Benchmark for nitratine (NaNO3) (R-3c)

Volume. Calculations give 12.01 Å³/atom with r2SCAN0, 13.04 Å³/atom with SevenNet-0 (machine-learned potential), 14 Å³/atom with revPBE, 13.11 Å³/atom with GGA-PBE, 12.45 Å³/atom with SevenNet-l3i5+D3(BJ) (machine-learned potential), 12.18 Å³/atom with r²SCAN, 12.41 Å³/atom with GGA-PBEsol, 11.3 Å³/atom with DFT-LDA, 12.44 Å³/atom with CHGNet 0.3.0+D3(BJ) (machine-learned potential), 11.84 Å³/atom with r2SCAN+rVV10, 12.7 Å³/atom with HSE, 11.98 Å³/atom with PBEsol+D3(BJ), 12.48 Å³/atom with PET-OMAD-S (machine-learned potential) and 14.38 Å³/atom with RPBE. Experiment gives 12.48 Å³/atom (293 K, diffraction), 12.50 Å³/atom (diffraction), 12.69 Å³/atom (diffraction) and 12.28 Å³/atom (diffraction).

Formation energy. Calculations give -0.93 eV/atom with the RPA on formation and cohesion (on r2SCAN's orbitals), -1.044 eV/atom with rev-vdW-DF2, -0.961 eV/atom with r2SCAN0, -1.184 eV/atom with MACE-MPA-0+D3(BJ) (machine-learned potential), -1.062 eV/atom with GGA-PBEsol, -0.928 eV/atom with HSE, -0.996 eV/atom with SevenNet-0 (machine-learned potential), -1.05 eV/atom with r2SCAN+rVV10, -1.169 eV/atom with PBEsol+D3(BJ), -1.123 eV/atom with MACE-MPA-0 (machine-learned potential), -1 eV/atom with revPBE, -1.001 eV/atom with r²SCAN and -0.963 eV/atom with GGA-PBE. In the lab it is -466.7 kJ/mol, or -0.96737 eV/atom (formation enthalpy, soda niter, 298.15 K), -467.9 kJ/mol, or -0.9699 eV/atom (formation enthalpy, 298 K) and -467.85 kJ/mol, or -0.96979 eV/atom (formation enthalpy, 298 K).

Bulk modulus. Calculations give 28.87 GPa with GGA-PBEsol, 39.69 GPa with DFT-LDA, 36 GPa with r2SCAN+rVV10, 25 GPa with GGA-PBE, 28 GPa with HSE, 32 GPa with r²SCAN, 28.28 GPa with PET-OMAD-S (machine-learned potential), 27.54 GPa with SevenNet-0 (machine-learned potential) and 25.23 GPa with MACE-MPA-0 (machine-learned potential). In the lab it is 25.8 GPa (nitratine, single crystal, diamond-anvil single-crystal XRD), 26.2 GPa and 26.7 GPa.

C11. Calculations give 69.7 GPa with r²SCAN, 50.96 GPa with MACE-MPA-0 (machine-learned potential), 60.12 GPa with PET-OMAD-S (machine-learned potential), 83.38 GPa with DFT-LDA and 62.44 GPa with GGA-PBEsol. In the lab it is 56.81 GPa (ultrasonic) and 54.6 GPa (nitratine, single crystal, 298 K).

Static dielectric constant. Calculations give 5.614 with GGA-PBE, 5.3 with r²SCAN and 5.449 with GGA-PBEsol. In the lab it is 5.2 (293 K) and 6.85 (powder, 292 K, radio-frequency dielectric measurement).

Longitudinal speed of sound. Calculations give 4.8 km/s with r²SCAN, 4.567 km/s with GGA-PBEsol, 4.638 km/s with PET-OMAD-S (machine-learned potential) and 4.478 km/s with SevenNet-0 (machine-learned potential). Measurements give 5.31 km/s (298 K).

Entropy at 300 K. Calculations give 112.7 J/(K mol NaNO3) with GGA-PBEsol and 110.2 J/(K mol NaNO3) with PET-OMAD-S (machine-learned potential). Measurements give 27.8 cal/(mol K) (standard entropy, soda niter, 298 K), 116.3 J/(mol K) (standard entropy, 298 K), 116 J/(mol K) (standard entropy, 298 K) and 117 J/(mol K) (standard entropy, trigonal, 298 K).

C33. Calculations give 31.79 GPa with GGA-PBEsol, 33.73 GPa with PET-OMAD-S (machine-learned potential), 36.6 GPa with r²SCAN, 33.34 GPa with MACE-MPA-0 (machine-learned potential) and 41.77 GPa with DFT-LDA. Measurements give 37.4 GPa (soda niter, single crystal, 298 K) and 32.84 GPa (ultrasonic).

Density. Calculations give 2.153 g/cm³ with GGA-PBE, 2.275 g/cm³ with GGA-PBEsol, 2.32 g/cm³ with r²SCAN, 2.38 g/cm³ with r2SCAN+rVV10, 2.222 g/cm³ with HSE, 2.35 g/cm³ with r2SCAN0, 2.511 g/cm³ with DFT-LDA and 2.27 g/cm³ with rev-vdW-DF2. Measurements give 2.266 g/cm³ (nitratite), 2.257 g/cm³ (G0_1 type) and 2260 kg/m³, or 2.26 g/cm³ (solid).

C44. Calculations give 16.4 GPa with PET-OMAD-S (machine-learned potential), 16.7 GPa with r²SCAN, 12.47 GPa with MACE-MPA-0 (machine-learned potential), 19.5 GPa with DFT-LDA and 14.56 GPa with GGA-PBEsol. Measurements give 11.97 GPa (ultrasonic), 11.3 GPa (nitratine, single crystal, 298 K) and 12 GPa (by ultrasonic pulse echo, on a single crystal).